At the r2SCAN+rVV10 level, Ba₂Sn₂Bi in P4/mbm shows an E_form of -0.78 eV/atom.
According to OFR2, TaIr in Pnma (remark: doubtful: it includes the strain energy of another functional's geometry) has an E_form of -0.58 eV/atom.
According to r2SCAN+U, MgV3O7 in Pnma has an E_form of -2.57 eV/atom.
According to r2SCAN, UPu₂N₄ in Pbam has an E_form of -1.60 eV/atom.
At the r2SCAN level, Ca₂Au₄Al₃Sn in P-4m2 shows an E_form of -0.64 eV/atom.
At the r2SCAN level, GeCoSi in Pnma shows an E_form of 0.03 eV/atom.
At the r2SCAN level, Fe₅Co₂ in C2/m shows an E_form of -0.09 eV/atom.
At the r2SCAN level, ZrNiH in Cmcm shows an E_form of -0.46 eV/atom.
According to HSE06, La₈Ti₈Sb₇PO₄₈ in P312 has an E_form of -2.73 eV/atom.
At the r2SCAN+rVV10 level, Sr₃Bi₂Se₆ in R-3m shows an E_form of -1.47 eV/atom.
At the r2SCAN level, Hg4S3Se in I4/mmm shows an E_form of -0.08 eV/atom.
According to r2SCAN, Ba3Ga3Si in Imm2 has an E_form of -0.53 eV/atom.
At the PBEsol level, Ba₂Cu₂ZnO₂Se₂ in I4/mmm shows an E_form of -1.44 eV/atom.
According to PBEsol, orthorhombic perovskite MgTiO₃ in Pnma has an E_form of -3.01 eV/atom. As measured, MgTiO3 (R-3) has a formation enthalpy of -1570 kJ/mol (298 K, Kubaschewski's thermochemical tables).
At the PBEsol level, Ti2Pd2GeSi in R3m shows an E_form of -0.69 eV/atom.
At the PBEsol level, LiNO₃ in R-3c shows an E_form of -1.09 eV/atom. Experimentally, it has a formation enthalpy of -483.1 kJ/mol, or -1.001 eV/atom (298 K).
At the r2SCAN+rVV10 level, HgZn15Ga2Al2S16Cl12 in P-4 shows an E_form of -1.14 eV/atom.
According to r2SCAN, Ti₅Si₂P₂ in Cmce has an E_form of -1.08 eV/atom.
According to r2SCAN+D3(BJ)-ATM, corundum-type Ti₂O₃ in R-3c has an E_form of -3.20 eV/atom. As measured, Ti2O3 (R-3c) has a formation enthalpy of -1520 kJ/mol (298 K).
At the r2SCAN+D3(BJ)-ATM level, In₅N₃P₂ in R3m shows an E_form of -0.05 eV/atom.
At the r2SCAN+rVV10 level, Ge4Si in C2/m (remark: doubtful: it includes the strain energy of another functional's geometry) shows an E_form of 0.01 eV/atom.
At the r2SCAN level, half-Heusler NbRuSb in F-43m shows an E_form of -0.53 eV/atom.
According to r2SCAN, Tc₂₃Ni₆Pd₁₅ in Pm has an E_form of -0.06 eV/atom.
According to r2SCAN, Ca₂TeF₂ in I4/mmm has an E_form of -3.27 eV/atom.
At the PET-OMat-S (machine-learned potential) level, RuNi7Si8 in Cm shows an E_form of -0.49 eV/atom.
According to r2SCAN, K₃NaGa₄O₈ in P2₁ has an E_form of -2.02 eV/atom.
According to LAK, rhombohedral BaBiO₃ in R-3 (remark: doubtful: it includes the strain energy of another functional's geometry) has an E_form of -2.01 eV/atom.
According to r2SCAN, Fe₂RhGe in F-43m has an E_form of -0.22 eV/atom.
According to AM05, BaSrAgAs in F-43m has an E_form of -0.76 eV/atom.
At the HSE06 level, Mo₂As₃ in C2/m (remark: doubtful: it includes the strain energy of another functional's geometry) shows an E_form of -0.33 eV/atom.
At the PBEsol level, MgGaF5 in P-1 shows an E_form of -2.88 eV/atom.
At the r2SCAN level, SrBeGeO₄ in I-4 shows an E_form of -2.64 eV/atom.